DFT results

Mn2GaCr3S8 in R-3m | r2SCAN | S_vib(50 K) 21 J/(mol K) | S_vib(100 K) 88 J/(mol K) | S_vib(200 K) 238 J/(mol K) | S_vib(298 K) 354 J/(mol K) | S_vib(600 K) 584 J/(mol K) | S_vib(1000 K) 759 J/(mol K)
Ti7Ge in Pm-3 | PBEsol+DMFT | electronic specific-heat coefficient γ 38.936 mJ/(mol K²)
half-Heusler LiGaSi | r2SCAN | S_vib(50 K) 4.8 J/(mol K) | S_vib(100 K) 18.3 J/(mol K) | S_vib(200 K) 48.6 J/(mol K) | S_vib(298 K) 72.9 J/(mol K) | S_vib(600 K) 121.2 J/(mol K) | S_vib(1000 K) 158.7 J/(mol K)
CuNiAlB2 in Cmmm, 1/1 superlattice | PBEsol+DMFT | electronic specific-heat coefficient γ 2.745 mJ/(mol K²)
Zr2RhGa3 in Cm | r2SCAN | energy above the hull (EAH) 61 meV/atom | cohesive energy (E_coh) 4.95 eV per atom | DOS(EF) 0.59 per eV per atom | unrenormalized Sommerfeld coefficient γ0 8.28 mJ/(mol K²) | density 7.92 g/cm³
SrIrPdGa2 in I-4m2 | PBEsol+DMFT | electronic specific-heat coefficient γ 5.580 mJ/(mol K²)
KEuGeS4 in P2_1 | r²SCAN+rVV10 | energy above the hull (EAH) 18 meV/atom | cohesive energy (E_coh) 4.13 eV per atom | DOS(EF) 0.34 per eV per atom | unrenormalized Sommerfeld coefficient γ0 5.53 mJ/(mol K²) | density 3.64 g/cm³ [measured: KEuGeS4 (monoclinic): density 3.671 g/cm³ (single crystal, 167 K, X-ray density)]
MgMnO(PO4) in Cc | r²SCAN+U | CV,m at 50 K 14.4 J/(mol K) | CV,m at 100 K 49.6 J/(mol K) | CV,m at 200 K 102.4 J/(mol K) | CV,m at 298 K 134.4 J/(mol K) | CV,m at 600 K 175.2 J/(mol K) | CV,m at 1000 K 189.6 J/(mol K)
La2Ge2VN5 in P-421m | PET-MAD, harmonic, at constant volume, on a structure that the potential relaxed and DFT didn't | harmonic heat capacity at 298 K by a learned potential 193 J/(mol K)
PS2 in C2 | r²SCAN+rVV10 | CV,m at 50 K 16.5 J/(mol K) | CV,m at 100 K 33.3 J/(mol K) | CV,m at 200 K 54.6 J/(mol K) | CV,m at 298 K 63.9 J/(mol K) | CV,m at 600 K 71.7 J/(mol K) | CV,m at 1000 K 73.8 J/(mol K)
Ba4PtZn3 in Pmm2 | r²SCAN, harmonic | S_vib(298 K, r2SCAN) 421.6 J/(mol K) | highest Γ-point phonon frequency without LO-TO splitting (r2SCAN) 148 cm⁻¹ | wavenumber of the largest imaginary mode at the r²SCAN level (written as negative, 0 if absent) 0 cm⁻¹ | lowest Γ-point optical phonon frequency (r2SCAN, negative if imaginary) 29 cm⁻¹ | r²SCAN mean phonon frequency 76 cm⁻¹ | zero-point energy EZP from r2SCAN phonons 14.2 meV/atom
SrCrN3 in P21/m | r2SCAN | energy above the hull (EAH) 116 meV/atom | cohesive energy (E_coh) 4.65 eV per atom | DOS(EF) 0.13 per eV per atom | unrenormalized Sommerfeld coefficient γ0 1.50 mJ/(mol K²) | density 4.40 g/cm³
Ta2MoPt in Fm-3m | PBEsol+DMFT | electronic specific-heat coefficient γ 11.908 mJ/(mol K²)
ZrFe4Si2 in P42/mnm | PBEsol+DMFT | electronic specific-heat coefficient γ 37.002 mJ/(mol K²)
amorphous FeZrSi (atomic ratio Fe:Zr:Si = 77:11:12) | r2SCAN (remark: a learned potential made the glass) | phonon entropy Sph (T = 300 K) 3.52 k_B per atom | zero-point vibrational energy 38.0 meV/atom
YFe6Ge6 in P6/mmm | r2SCAN | energy above the hull (EAH) 4 meV/atom | cohesive energy (E_coh) 4.47 eV per atom | DOS(EF) 0.41 per eV per atom | unrenormalized Sommerfeld coefficient γ0 12.5 mJ/(mol K²) | density 7.68 g/cm³
VCr2AlB4 in Pmmm | r2SCAN | energy above the hull (EAH) 0.0 meV/atom | cohesive energy (E_coh) 5.56 eV per atom | DOS(EF) 0.42 per eV per atom | unrenormalized Sommerfeld coefficient γ0 7.92 mJ/(mol K²) | density 5.29 g/cm³
anatase titanium(IV) oxide (TiO2) in I4_1/amd | r2SCAN | lowest Γ-point phonon frequency excluding acoustic modes (imaginary reported as negative) 150.7 cm⁻¹ | mean linear thermal expansivity at 300 K 4.915 10⁻⁶/K | CTE perpendicular to c at 300 K 3.863 10⁻⁶/K | CTE ∥ c at 300 K 7.020 10⁻⁶/K | Grüneisen coefficient at a temperature of 300 K 1.042 | isobaric heat capacity at 300 K 55.41 J/(mol K) [measured: linear thermal expansion coefficient 10.2 10⁻⁶/K (anatase, polycrystal), linear thermal expansion coefficient 4.47 10⁻⁶/K (in the basal plane, at 298 K, by synchrotron x-ray diffraction, on a powder), linear thermal expansion coefficient 7.38 10⁻⁶/K (anatase, along c, 273 K, leading term of polynomial fit to data), heat capacity 56.7 J/(mol K) (anatase, 298 K); TiO2 (phase not stated): Grüneisen parameter 1.72]
Co2CuAl in Fm-3m | PBEsol+DMFT | electronic specific-heat coefficient γ 23.432 mJ/(mol K²)
Ti5CrRh4 in P4/mmm | PBEsol+DMFT | electronic specific-heat coefficient γ 25.47 mJ/(mol K²)
ZrTaTe4 in C2/m | r²SCAN+rVV10 | energy above the hull (EAH) 40 meV/atom | cohesive energy (E_coh) 4.76 eV per atom | DOS(EF) 0.46 per eV per atom | unrenormalized Sommerfeld coefficient γ0 6.48 mJ/(mol K²) | density 7.49 g/cm³ | formation enthalpy with spin-orbit coupling -0.699 eV per atom
Ta2V4CN2 in C2 | PBEsol+DMFT | electronic specific-heat coefficient γ 12.609 mJ/(mol K²)
La4Cu3In in Pmm2 | r2SCAN | energy above the hull (EAH) 62 meV/atom | cohesive energy (E_coh) 3.96 eV per atom | DOS(EF) 0.81 per eV per atom | unrenormalized Sommerfeld coefficient γ0 15.20 mJ/(mol K²) | density 6.69 g/cm³
CaPd3Si2 in C2/m | r2SCAN | energy above the hull (EAH) 25 meV/atom | cohesive energy (E_coh) 4.74 eV per atom | DOS(EF) 0.40 per eV per atom | unrenormalized Sommerfeld coefficient γ0 5.58 mJ/(mol K²) | density 6.85 g/cm³